Simulation summary

r²SCAN run on BiK2F5 (Pnma) finished: elastic shear modulus = 14.3 GPa, tensile modulus = 37.0 GPa, Poisson's ratio = 0.29, density = 4.56 g/cm3, modulus of hydrostatic compression = 28.4 GPa, universal anisotropy index A^U = 0.66
r2SCANh run on Ca7ZnGe16O40 (Cm) finished: total magnetic moment per atom = 0.00 μB/atom
r²SCAN run on NiCoBaP2 (I-4m2) finished: E_f = -0.86 eV atom⁻¹
r²SCAN run on MnAc2N4 (P2_1/m) finished: electronic DOS at the Fermi energy = 0.35 per eV per atom
r2SCAN+SOC run on GaCuSeS (I2_12_12_1), p-type carriers (remark: The undoped crystal's own electrons and holes change the coefficient by 10 μV/K or more up to 10¹⁸ per cm³ at 900 K, and the second set's often at heavier doping and lower temperature too. Those values hang on the gap, and on giving electrons and holes the same relaxation time. r2SCAN usually makes a gap too narrow. HSE06 gives these bands a gap of 1.72 eV) finished: Seebeck coefficient at 900 K and a carrier concentration of 1e+18 cm⁻³ = 577 uV/K, Seebeck coefficient at 900 K and a carrier concentration of 1e+19 cm⁻³ = 544 uV/K, Seebeck coefficient at 900 K and a carrier concentration of 1e+20 cm⁻³ = 351 uV/K, Seebeck coefficient at 900 K and a carrier concentration of 1e+21 cm⁻³ = 176 uV/K
r2SCAN+rVV10 run on ordered Hg0.5Cd0.5Se (P-4m2), at 300 kelvin finished: cutoff frequency for 50% of the phonon heat transport in 100 nm grains = 43 cm^-1, cutoff frequency for 90% of the phonon heat transport in 100 nm grains = 101 cm^-1
r²SCAN run on PtRh2RuLa8 (P2/m) finished: total DOS at the Fermi energy calculated with SOC = 0.84 per eV per atom, SOC-corrected cohesive energy = 4.95 eV atom⁻¹
r2SCAN with HSE06 band edges run on crystalline Ru3Ta on a-Al2O3, interfacial oxygen 2 nm⁻² (remark: a learned potential made the glass; doubtful) finished: p-type Schottky barrier = 3.928 eV
r²SCAN run on Al6PtY (P4/mmm) finished: total DOS at the Fermi energy calculated with SOC = 0.20 per eV per atom, SOC-corrected cohesive energy = 4.43 eV atom⁻¹
r²SCAN run on Ga8MnY2 (P4/mmm) finished: mean net atomic charge of Y from Bader analysis = 1.50 e, mean net atomic charge of Mn from Bader analysis = 0.15 e, mean net atomic charge of Ga from Bader analysis = -0.39 e
r2SCAN+rVV10 run on La4N2S3 (C2/m), at 600 kelvin finished: cutoff frequency for 50% of the phonon heat transport in 100 nm grains = 62 cm^-1, cutoff frequency for 90% of the phonon heat transport in 100 nm grains = 193 cm^-1
r²SCAN run on Al8NiY2 (P4/mmm) finished: atomic volume = 17.9 A^3/atom
r²SCAN run on In8Ni6Mg (R-3) finished: magnitude of the Ni quadrupole coupling constant = 2.32 MHz, highest-frequency Ni NQR line = 1.28 MHz
GGA-PBEsol run on WV3Si2C6 (P3m1) finished: atomic volume = 11.2 A^3/atom
Stillinger-Weber (force field) run on ordered Cd0.4Hg0.6Te (R3m), -3% (0001) biaxial strain, out-of-plane dimension fixed finished: lowest optical phonon frequency at Γ (imaginary shown as negative) = 23.53 cm^-1
r2SCAN+U run on Hg2Co2O2(SO4)2·H2O (Pbcm) finished: magnitude of m_s(Co) with SOC = 2.62 Bohr magnetons
r2SCAN+rVV10 run on R-3 ZnPtF6(01-12) on P63mc GaN(10-10) finished: separation work = 0.94 J/m², shortest interfacial contact distance = 1.94 Å, interface dipole potential step ΔV = 1.91 eV
r²SCAN run on Cu2Y (Imma) finished: electron–phonon coupling constant λ = 0.50, share of the total EPC constant due to the three lowest-frequency phonon branches = 47 %, SC transition temperature (Tc) = 0.74 K, anisotropic superconducting transition temperature = 0.83 K, Tc (McMillan) = 0.88 K, Tc (Allen-Dynes) = 0.90 K
r²SCAN run on LaAuZnP2 (P3m1), (10-11) surface finished: γ_surf = 0.49 J/m²
r2SCAN shifted to the HSE06 gap run on MgBa2B6O12 (R-3) finished: direct absorption onset at α = 1 μm⁻¹ = 7.66 eV, calculated optical absorption onset relative to E_g = 0.47 eV, direct absorption onset at α = 10 μm⁻¹ = 8.23 eV, direct-transition absorption coefficient α(589 nm) = 0.00 per μm, ideal solar cell efficiency η (thickness L = 0.5 μm, direct absorption) = 0.0 %
HSE run on In2BaTe2Se2 (Cccm) finished: calculated electronic band gap = 2.31 eV
r²SCAN run on Pd3Fe (Imm2) finished: bulk elastic modulus = 176 GPa [experiment: Pd3Fe (atomically ordered cubic (Cu3Au type), Pm-3m): bulk modulus 183 GPa (high-pressure powder neutron diffraction)]
r²SCAN run on Cd3CeP3 (P6_3/mmc) finished: largest sphere-integrated spin magnetic moment = 1.01 Bohr magnetons, E(best non-AM order) − E(best AM order) = -0.9 meV per magnetic atom
r²SCAN run on Sc7VPd40Sn8 (I4/mmm) finished: density = 9.71 g/cm3, atomization energy per atom = 4.65 eV atom⁻¹, N(E_F) = 0.218 per eV per atom